DFT results

Na4OI2 (001) on a cubic GaN (100) substrate by r2SCAN+rVV10 with HSE06 band edges -> band offset VBM(Na4OI2) − VBM(GaN) 1.07 eV, band offset CBM(Na4OI2) − CBM(GaN) 1.79 eV
Zn2Ga3 (C2/m) by r2SCAN (remark: elastically unstable) -> density ρ 6.86 g/cm^3
ZnCdTe2 (P-4m2) by r2SCAN -> lattice thermal conductivity at 300 K, averaged over x, y and z 6.302 W/m·K, phonon thermal conductivity κph in the plane normal to c at 300 K 6.630 W/m·K, lattice thermal conductivity (κxx + κyy + κzz)/3 at 300 K with one isotope per element 6.460 W/m·K; vs experiment: Cd0.5Zn0.5Te (alloy, F-43m): thermal conductivity = 2.473 W/(m K) (295 K, photopyroelectric diffusivity and effusivity)
Li2AgIn (F-43m) by PBEsol -> room-temperature resistivity 7.7 μΩ-cm
Cu2TiTe3 (C2/m, no. 12), Eu-on-Cu substitution (Eu_Cu), site 4i at 0.29 0 0.57, in the growth that favours it most by r2SCAN with HSE06 band edges (remark: further charges may be stable) -> ΔEf(q = +2) with the Fermi energy at the VBM 1.89 eV, ΔEf(q = +1) with the Fermi energy at the VBM 1.66 eV, ΔEf(q = 0) with the Fermi energy at the VBM 2.04 eV
Rb2MgNiH6 (P-3m1, no. 164) by HSE06 -> calculated band gap 2.77 eV
UPdGe (Pnma, no. 62) by r2SCAN -> elastic stiffness constant C11 111 GPa, elastic stiffness constant C12 61.2 GPa, elastic stiffness constant C13 77.0 GPa, elastic stiffness constant C22 200 GPa, elastic stiffness constant C23 96.0 GPa, elastic stiffness constant C33 194 GPa
ScZrPdZn (P4mm, no. 99) by r2SCAN -> bulk modulus B 111 GPa